r2SCAN+rVV10 gives C6H5AlO6P2 (space group P2_1/c, No. 14) a me* of 6.60 m0. r2SCAN meta-GGA predicts that Sc6TeSe5 (space group C2/m) has an orbital-resolved DOS at EF for Sc 3d (eV⁻¹ per Sc atom) of 1.01, an orbital-resolved DOS at EF for Te 5s (eV⁻¹ per Te atom) of 0.005, an orbital-resolved DOS at EF for Te 5p (eV⁻¹ per Te atom) of 0.074 and an orbital-resolved DOS at EF for Se 4p (eV⁻¹ per Se atom) of 0.053. PET-OMat-S (machine-learned potential) gives LuCu4In (space group F-43m) (remark: without LO-TO splitting) a top zone-centre optical mode of 272 1/cm. r2SCAN meta-GGA gives the 119Sn Mössbauer spectrum of Ca2Rh4Sn3Sb (space group P-4m2) a mean isomer shift δ with respect to CaSnO3 or SnO2 of 1.69 mm/s. r2SCAN meta-GGA gives SrScO(AsO4) (space group C2/c) a frequency of the highest polar LO mode of 875 1/cm. r2SCAN+rVV10 predicts that CsInNpCl6 (space group P312, No. 149) has a V/N of 37.5 Å³/atom. r2SCAN meta-GGA predicts that RbBaTiNbO6 (space group R3m) has an electronic dielectric constant of 4.99, a lowest Γ-point optical vibrational wavenumber of 131 1/cm, a highest Γ-point phonon frequency including LO–TO splitting of 826 1/cm and a mean polar phonon frequency of 234 1/cm. r2SCAN with spin–orbit coupling gives holes in CaZnAsF (space group P4/nmm) a maximum power factor per unit relaxation time (PF/τ) at 300 K of 31 ×10¹⁰ W/(m K² s), a maximum power factor per unit relaxation time (PF/τ) at 600 K of 67 ×10¹⁰ W/(m K² s) and a maximum power factor per unit relaxation time (PF/τ) at 900 K of 97 ×10¹⁰ W/(m K² s). r2SCAN meta-GGA predicts that Al3Ga2PAs4 (space group Imm2, No. 44) (at 1 GPa) has a calculated bandgap of 1.73 eV. HSE06 hybrid DFT predicts that PbAs2Te4 (space group R-3m, No. 166) (with the lattice vectors of GeAs2Te4) has a calculated minimum vertical band gap of 0.795 eV. r2SCAN meta-GGA predicts that Ta3NbRu (space group C2/m, No. 12) has an Im ε_inter at ħω = 3 eV of 19 and an Im ε_inter at ħω = 5 eV of 15. r2SCAN meta-GGA gives InRuO4 (space group P2_1/c, No. 14) a lattice vibrational free energy at 50 K of 68 meV per atom, a lattice vibrational free energy at 100 K of 66 meV per atom, a lattice vibrational free energy at 200 K of 58 meV per atom, a lattice vibrational free energy at 298 K of 42 meV per atom, a lattice vibrational free energy at 600 K of -41 meV per atom and a lattice vibrational free energy at 1000 K of -208 meV per atom. r2SCAN meta-GGA predicts that Ca2Mg(BO3)2 (space group C2/m, No. 12) has a ν of the strongest IR band of 1314 1/cm, an absolute infrared intensity of the most intense band of 2270 km/mol, a total integrated IR intensity of 7863 km/mol and a frequency of the highest polar LO mode of 1440 1/cm. r2SCAN meta-GGA gives pašavaite (Pd3Pb2Te2) a Pd 4d electron count per atom (filled states) of 9.3, a normalized first moment of the occupied Pd 4d projected density of states about EF of -3.06 eV, a Pb 6s electron count per atom (filled states) of 1.9, a normalized first moment of the occupied Pb 6s projected density of states about EF of -8.20 eV, a Pb 6p electron count per atom (filled states) of 2.0 and a normalized first moment of the occupied Pb 6p projected density of states about EF of -3.10 eV. HSE06 with spin–orbit coupling gives B20 PtGa an intrinsic carrier conc. (T = 300 K) of 1.1e+21 cm⁻³, an intrinsic carrier conc. (T = 600 K) of 1.2e+21 cm⁻³ and an intrinsic carrier conc. (T = 900 K) of 1.2e+21 cm⁻³. r2SCAN+rVV10 predicts that a GaF3(01-12)/ZnP2(001) junction has a work of separation per unit area of 1.04 J/m2, a smallest cross-interface atomic separation of 2.08 Å and an interfacial dipole shift of 2.75 eV. r2SCAN meta-GGA predicts that bcc Co has a V/N of 11.0 Å³/atom. Experimentally, Co (Fm-3m) has a volume of 11.17 Å³/atom (diffraction). HSE06+D3 gives Ag2SnBr6 (space group R-3, No. 148) (at 4 GPa) (remark: without LO-TO splitting) a top zone-centre optical mode of 225 1/cm. r2SCAN+rVV10 predicts that Sn2Sb2Te4S (space group P-3m1, No. 164) has a me* of 0.17 m0. r2SCAN meta-GGA gives Cs2Al2Sb2O7 (space group P-3m1, No. 164) an electron effective mass in the ab plane of 0.63 m0 and an electron effective mass along the c axis of 1.4 m0. r2SCAN meta-GGA predicts that Y2Rh3Ir3B4 (space group P2/m) has a plasma energy of 4.40 eV, an RMS Fermi velocity of 5.55 ×10⁵ m/s, a ρλ of 15.0 ×10⁻¹⁶ Ω m², a minimum plasma frequency of 2.80 eV, a max. plasma freq. of 6.47 eV and a resistivity–mean free path product along the best axis of 7.32 ×10⁻¹⁶ Ω m². r2SCAN meta-GGA gives ZrNi3P2 (space group C2/m, No. 12) an E_form of -0.92 eV per atom. r2SCAN meta-GGA predicts that PrPd2Al (space group Pnma, No. 62) has a V/N of 19.6 Å³/atom. r2SCAN+rVV10 predicts that amorphous Si–N–O–H (55 at.% Si, 22 at.% N, 6 at.% O and 17 at.% H, 2.617 g/cm3) (remark: a learned potential made the glass) has a 300 K min. thermal conductivity (Cahill-Pohl) of 1.4 W m-1 K-1, a Cahill-Pohl minimum thermal conductivity at high temperature of 1.8 W m-1 K-1, a longitudinal sound velocity of 8.29 km/s and a shear-wave velocity VS of 4.65 km/s.